[DFT-r2SCAN] Th3Cu2Ge4 in No. 12: shear modulus μ = 70 GPa, Young's modulus of elasticity = 174 GPa
[DFT-r2SCAN] Ca3RhGa3 in No. 12: shear modulus μ = 23.5 GPa, Young's modulus of elasticity = 61.1 GPa, lateral contraction ratio ν = 0.30, density ρ = 4.39 g cm⁻³, bulk modulus = 50.0 GPa, universal anisotropy index A^U = 1.5
[r2SCAN+U] Ba2W3O10 in No. 12: shear modulus μ = 60.6 GPa, Young's modulus of elasticity = 156 GPa, lateral contraction ratio ν = 0.29, density ρ = 8.01 g cm⁻³, bulk modulus = 121 GPa, universal anisotropy index A^U = 0.48
[DFT-r2SCAN] TlHf2V3O12 in No. 167: shear modulus μ = 37 GPa, Young's modulus of elasticity = 100 GPa
[DFT-r2SCAN] double perovskite Ba2YBiO6 in Fm-3m: shear modulus μ = 75.8 GPa, Young's modulus of elasticity = 190 GPa, lateral contraction ratio ν = 0.25, density ρ = 6.97 g cm⁻³, bulk modulus = 128 GPa, universal anisotropy index A^U = 0.18
[DFT-r2SCAN] Y2Cu3Ga2 in No. 12: shear modulus μ = 42.2 GPa, Young's modulus of elasticity = 110 GPa, lateral contraction ratio ν = 0.30, density ρ = 6.76 g cm⁻³, bulk modulus = 90.0 GPa, universal anisotropy index A^U = 0.74
[DFT-r2SCAN] americium dioxide (AmO2) in No. 225: shear modulus μ = 70.1 GPa, Young's modulus of elasticity = 187 GPa, lateral contraction ratio ν = 0.34, density ρ = 11.7 g cm⁻³, bulk modulus = 192 GPa, universal anisotropy index A^U = 0.97 [measured: density 11.68 g/cm³, bulk modulus 205 GPa]
[DFT-r2SCAN] Cr2ZrS4 in No. 12: shear modulus μ = 45.4 GPa, Young's modulus of elasticity = 113 GPa, lateral contraction ratio ν = 0.25, density ρ = 4.13 g cm⁻³, bulk modulus = 74.7 GPa, universal anisotropy index A^U = 0.29
[DFT-r2SCAN] β-dimolybdenum nitride: shear modulus μ = 92 GPa, Young's modulus of elasticity = 252 GPa [measured: Mo2N (fcc, Fm-3m): Young's modulus 401 GPa (film, nanoindentation)]
[r2SCAN+rVV10] TiSn2 in Fddd: shear modulus μ = 55 GPa, Young's modulus of elasticity = 140 GPa
[DFT-r2SCAN] Ti2Ge3Si in No. 51: shear modulus μ = 87.4 GPa, Young's modulus of elasticity = 211 GPa, lateral contraction ratio ν = 0.21, density ρ = 6.06 g cm⁻³, bulk modulus = 117 GPa, universal anisotropy index A^U = 0.23
[DFT-r2SCAN] BaGeB2S6 in No. 1: shear modulus μ = 29.4 GPa, Young's modulus of elasticity = 73.3 GPa, lateral contraction ratio ν = 0.25, density ρ = 3.54 g cm⁻³, bulk modulus = 47.6 GPa, universal anisotropy index A^U = 1.3
[DFT-r2SCAN] IrPt2Sn4 in No. 166: shear modulus μ = 44.5 GPa, Young's modulus of elasticity = 120 GPa, lateral contraction ratio ν = 0.35, density ρ = 11.9 g cm⁻³, bulk modulus = 130 GPa, universal anisotropy index A^U = 0.35
[DFT-r2SCAN] C15 LaNi2 in No. 227: shear modulus μ = 31 GPa, Young's modulus of elasticity = 85 GPa
[DFT-r2SCAN] Mg4Pd2Ga5 in No. 10: shear modulus μ = 31.9 GPa, Young's modulus of elasticity = 82.9 GPa, lateral contraction ratio ν = 0.30, density ρ = 5.69 g cm⁻³, bulk modulus = 66.3 GPa, universal anisotropy index A^U = 0.33
[DFT-r2SCAN] Fe5NiAl6 in No. 65: shear modulus μ = 70.7 GPa, Young's modulus of elasticity = 181 GPa, lateral contraction ratio ν = 0.28, density ρ = 5.50 g cm⁻³, bulk modulus = 137 GPa, universal anisotropy index A^U = 1.7